Q: What does MACE-MPA-0 (machine-learned potential) give for orthorhombic NbCu in Cmcm?
A: The VRH shear modulus G is 36.88 GPa, the Young's modulus (Voigt–Reuss–Hill average) is 102.6 GPa, the ν_H is 0.391, the longitudinal wave velocity of the polycrystalline aggregate is 4.921 km s⁻¹, the polycrystalline transverse sound velocity is 2.080 km s⁻¹ and the Debye temperature (elastic) is 282.4 K.

Task: estimate the B3LYP result for lorandite (TlAsS2) (based on the r²SCAN-rVV10 crystal structure) (remark: it relaxed far from the starting structure).
Answer: computed bandgap energy 2.66 eV
In experiments on it, the band gap is 2.25 eV (lorandite, single crystal, polarized optical spectroscopy).

Q: What does the study of adsorption in HSE06+D4 (starting from r2SCAN's structures) give for the (110) face of tetragonal AgCuZnSnTe4 in I-4 (slab: large)?
A: The ΔE_ads(CO) at the HSE06-D4 level is -0.64 eV.

Q: What does r²SCAN give for monoclinic Ce2Rh2Ga in C2/c?
A: The Ce local moment is 0.75 Bohr magnetons and the Rh local moment is -0.06 Bohr magnetons.

Task: estimate the r²SCAN result for tetragonal La2Ni4AuAs3 in P-4m2.
Answer: EFG V_zz (La) 0.30 ×10²¹ V/m², unsigned quadrupole coupling constant (QCC) of La 1.48 MHz and highest La NQR frequency 0.315 MHz

Q: What does r2SCAN+rVV10 give for Fm-3m LiBr(100) on Pa-3 SrN2O6(100)?
A: The interface separation energy is 0.252 J m⁻², the shortest film–substrate distance is 2.03 Å and the interface dipole (ID) is -0.294 eV.

Q: What does r²SCAN give for monoclinic Ta3Zr2Fe2 in C2/m (under biaxial strain of -2.4% in the (001) plane)?
A: The a-axis lattice constant is 10.30 Å, the lattice constant b is 3.056 Å, the unit-cell parameter c is 8.020 Å, the ρ is 11.64 g/cm3, the avg. NN distance r_NN is 2.478 Å and the smallest first-neighbour distance of zirconium is 2.572 Å.

Task: estimate the r2SCAN+U result for cubic TlCu3O2 in F-43m.
Answer: elastic shear modulus 4 GPa and Young's modulus 11 GPa

Task: estimate the r2SCAN+U result for monoclinic Sr2VO(PO4)2 in Cc.
Answer: heat of formation -3.00 eV atom⁻¹

Q: What does r²SCAN give for La12Co6Au in Im-3?
A: The unsigned quadrupole coupling constant (QCC) of Co is 32.6 MHz and the highest Co NQR frequency is 6.95 MHz.

Q: What does r2SCAN+U+rVV10 give for Mg4NiO4(OH)2 in P-3?
A: The exfoliation energy is 40.2 meV Å⁻².

Q: What does HSE06 give for W2Ni in I4/mcm?
A: The compression modulus is 319 GPa.

Q: What does r2SCAN+rVV10 and r2SCAN give for rhombohedral Cd4ZnSe5 in R3m?
A: The vibrational frequency with the highest IR intensity is 173 cm^-1, the I_IR of the strongest band is 525 km/mol, the total integrated IR intensity is 1630 km/mol and the wavenumber of the highest-lying longitudinal polar phonon is 232 cm^-1.

Q: What does r²SCAN give for tetragonal ThRh2Cd in P4/mmm?
A: The unscreened free-carrier plasma energy ħω_p is 3.12 eV, the minimum unscreened plasma energy over polarizations is 2.86 eV, the lowest-energy plasmon is 13.46 eV, the solar absorptance α_s (opaque) is 48 %, the daylight transmittance of a 10 nm film is 17 % and the spectral width of the hyperbolic regime is 0.00 eV.

Q: What does r²SCAN give for NbV2Ga2 in C2/m?
A: The unscreened free-carrier plasma energy ħω_p is 3.42 eV, the minimum unscreened plasma energy over polarizations is 2.66 eV, the lowest-energy plasmon is 18.82 eV, the solar absorptance α_s (opaque) is 42 %, the daylight transmittance of a 10 nm film is 19 % and the spectral width of the hyperbolic regime is 0.00 eV.

Task: estimate the r²SCAN result for TaPd6Ag in P4/mmm.
Answer: worst-axis resistivity scaling figure of merit ρ_0 × λ 16.7 ×10⁻¹⁶ Ω m²